Sm2MnTiO6 [P21/c, #14], 600 K; r²SCAN+U; cubic forces at classical thermal displacements percent of harmonic 21; four phonon percent of heat carrying phonons scattering 15; tunnelling percent of conductivity 30
Au2Pb on Si(001); r²SCAN with HSE06 band edges (remark: this method failed its lab check); electron barrier 0.62 eV; hole barrier 0.50 eV
ZnIn2Te4 [I-4, #82]; r²SCAN+rVV10 and r²SCAN; largest longitudinal e 0.16 C/m²; largest longitudinal d 3.5 pC/N; largest shear d 6.6 pC/N; size of hydrostatic d 0.0 pC/N; largest longitudinal g 33.7 mV m/N; largest thickness coupling k2 0.4 %
amorphous SiO2/HfO2 stack with a layer of protactinium oxide; r2SCAN meta-GGA (remark: a learned potential made the glass); threshold shift -0.263 V; added thickness 3.32 Å; energy per cation from its crystalline oxide 0.226 eV
YAP (YAlO3), V(Y) migration, ion charge: 3, path: the easiest; r²SCAN on a learned potential's paths; migration barrier 4.12 eV
TlZnPO4 [P21]; r2SCAN meta-GGA; energy above hull 0.0 meV/atom; cohesive energy 4.61 eV/atom; density 5.75 g/cm³; formation energy with spin-orbit coupling -1.968 eV/atom
MgAg2TiSe4 [I-4, #82]; DFT (PBEsol); volume 25.3 Å³/atom
Y4PdGa3 [Pmm2, #25]; r2SCAN meta-GGA; magnetisation 0.020 T; spin polarisation at Fermi level -3 %
Li5Sc4MoIr4AuSn5 [I-4, #82]; r²SCANh; net moment 0.00 μB/atom
Ta3Ge [Cmcm], (110) surface; r2SCAN meta-GGA; surface energy 2.71 J/m2
Ti6Fe5Al [Immm, #71]; r2SCAN meta-GGA; density of states within about 0.4 eV of the Fermi level 0.748 states/eV per atom
Zr6FeAl2–β-Ga2O3(001) interface; r²SCAN with HSE06 band edges (remark: this method failed its lab check); electron barrier -0.12 eV; hole barrier 4.31 eV
CuHP2O6 [C2/c]; r²SCAN+rVV10; energy of formation -1.80 eV/atom
GaPTeSe3 [P1, #1]; r²SCAN+rVV10; electrons per atom (filled shells, Ga 4s) 1.1; band centre from the valence band top (filled shells, Ga 4s) -7.24 eV; electrons per atom (filled shells, Ga 4p) 1.8; electrons per atom (filled shells, P 3p) 3.0; electrons per atom (filled shells, Te 5s) 1.8; band centre from the valence band top (filled shells, Te 5s) -10.48 eV
Ca4Cu8SnGeAs6 [I-42m, #121]; HSE03; density of states within about 0.4 eV of the Fermi level 0.228 states/eV per atom
YCrB4 [Cmmm, #65]; PET-OMat-S (machine-learned potential); volume 9.7 Å³/atom; vs experiment: YCrB4 (Pbam): volume 9.87 Å³/atom (diffraction)